tetragonal CoPd3Pt4 in I4/mmm, No. 139 | r²SCAN | crystal density 16.3 g cm⁻³
tetragonal BeCdGe2P4 in I-4, No. 82, Pm replacing Cd, Δμ at the growth limit of lowest defect ΔHf | r²SCAN with HSE06 band edges | ΔEf(q = +1) with the Fermi energy at the VBM 1.72 eV | ΔEf(q = 0) with the Fermi energy at the VBM 3.22 eV | ΔEf(q = -1) with the Fermi energy at the VBM 4.25 eV | ΔEf(q = -2) with the Fermi energy at the VBM 6.45 eV
orthorhombic lithium triniobate in Cmcm, No. 63, electron transport | r²SCAN + spin-orbit coupling | largest ratio of power factor to scattering time at room temperature 9.7 ×10¹⁰ W/(m K² s) | largest ratio of power factor to scattering time at 600 K 21 ×10¹⁰ W/(m K² s) | largest ratio of power factor to scattering time at 900 K 28 ×10¹⁰ W/(m K² s)
orthorhombic Tm2Ni2In (010) in Cmmm, No. 65 | RPA, on RPBE's structures | adsorption energy of CO in the random phase approximation -1.73 eV
Cs8AmO6 in R-3 | r²SCAN+rVV10 shifted to the HSE06 gap | calculated absorption onset relative to the band gap 0.15 eV | photon energy hν at the 10 per micron onset of direct absorption 3.47 eV | coefficient of direct absorption for 589 nm light 1.9 per μm | limiting efficiency of a 0.5-micrometre-thick solar cell based on the direct absorption spectrum 22.4 %
ZnCN2(110) [I-42d]/CdS(11-20) [P6_3mc] interface | r²SCAN+rVV10 | W_sep 0.562 J/m² | shortest nearest-neighbor distance across the interface 2.31 Å | interface dipole (ID) 0.0859 eV
rhombohedral silicon monophosphide in R3m, No. 160, ultrathin sheet, 1 ML | r²SCAN+D3(BJ) | cleavage energy 0.31 J/m²
YSi2 in P6/mmm | r²SCAN | heat of formation -0.55 eV atom⁻¹
trigonal CaMn2P2 (0001) in P-3m1, No. 164, outermost layer half a layer of Ca, subsurface P, from the bulk band edges | r²SCAN (remark: The ionisation energy lies outside the usual range, so it may be wrong) | surface electron affinity χ 0.77 eV
B-type dysprosium sesquioxide, electron transport | r²SCAN + spin-orbit coupling | largest ratio of power factor to scattering time at room temperature 4.1 ×10¹⁰ W/(m K² s) | largest ratio of power factor to scattering time at 600 K 12 ×10¹⁰ W/(m K² s) | largest ratio of power factor to scattering time at 900 K 20 ×10¹⁰ W/(m K² s)
Heusler Ni2HfGa | r²SCAN | shear elastic modulus 38.7 GPa | Young's modulus 108 GPa | Poisson ratio (ν) 0.40 | crystal density 11.1 g cm⁻³ | bulk modulus 176 GPa | universal anisotropy index A^U 0.14
tetragonal ordered Sr0.5Ca0.5MoO4 in I-4, No. 82 | GGA-PBEsol | heat of formation -2.63 eV atom⁻¹
hexagonal diyttrium dioxide sulfide, electron transport | r²SCAN + spin-orbit coupling | Seebeck coefficient S at room temperature and doping concentration 1e+18 cm⁻³ -505 μV K⁻¹ | Seebeck coefficient S at room temperature and doping concentration 1e+19 cm⁻³ -309 μV K⁻¹ | Seebeck coefficient S at room temperature and doping concentration 1e+20 cm⁻³ -132 μV K⁻¹ | Seebeck coefficient S at room temperature and doping concentration 1e+21 cm⁻³ -38 μV K⁻¹
ahlfeldite (NiSeO3·2H2O) | r²SCAN+U | mean onsite force constant of the nickel atoms 202 N/m | mean onsite force constant of the hydrogen atoms 254 N/m | mean onsite force constant of the selenium atoms 554 N/m | mean onsite force constant of the oxygen atoms 364 N/m
tetragonal La2MgGe2 in P4/mbm, No. 127 | r²SCAN | resistivity–mean free path product along the worst axis 41.6 ×10⁻¹⁶ Ω m²
hexagonal TiCoGe in P-62m, No. 189 | r²SCAN | shear elastic modulus 85 GPa | Young's modulus 219 GPa
RbInS2 in C2/c | GGA-PBE | volume per atom 31.2 Å³ per atom [experimental value: volume 29.33 Å³/atom (diffraction)]
rhombohedral ordered SrTe0.25S0.75 in R-3m, No. 166 | r²SCAN+rVV10 | main component Vzz of the EFG tensor at Te 8.77 ×10²¹ V/m² | η of the EFG at Te 0.00
monoclinic Sr6Se5S in C2/m, No. 12 | r²SCAN+rVV10 | rms displacement u_rms of S along [100] at T = 298 K 0.098 Å | √⟨u_b²⟩ of S at 298 K 0.098 Å | S c-axis RMS displacement at 298 K 0.097 Å
tetragonal Hf2Ir3CuSi4 in P-4m2, No. 115 | optB86b-vdW | density of states within about 0.2 eV of the Fermi energy 0.587 states/eV per atom
Ge3Sb2O9 in P63/m | r²SCAN+rVV10 | me* in the ab plane 2.0 mₑ | conduction-band effective mass along c 0.68 mₑ
tetragonal NaCa2C3H in P4/mbm, No. 127 | r²SCAN | formation energy relative to the convex hull 32 meV per atom | cohesive energy per atom 4.61 eV atom⁻¹ | crystal density 2.51 g cm⁻³
monoclinic CaSnCl6 in C2/m, No. 12 | r²SCAN+rVV10 | main component Vzz of the EFG tensor at Ca -1.97 ×10²¹ V/m² | η of the EFG at Ca 0.10 | magnitude of CQ(Ca) 1.95 MHz | highest nuclear quadrupole resonance frequency of calcium 0.417 MHz | main component Vzz of the EFG tensor at Sn 3.30 ×10²¹ V/m² | η of the EFG at Sn 0.27
tetragonal PdPtZn2 in P4/mmm, No. 123 | r²SCAN | heat of formation -0.62 eV atom⁻¹